Values from experiment

CsZrCuSe3 (Cmcm, 24 atoms per cell, 153 K, diffraction) | experimental | unit cell volume 631.6 Å³
LiScSi2O6 (C2/c, 40 atoms per cell, diffraction) | experimental | unit cell volume 440.7 Å³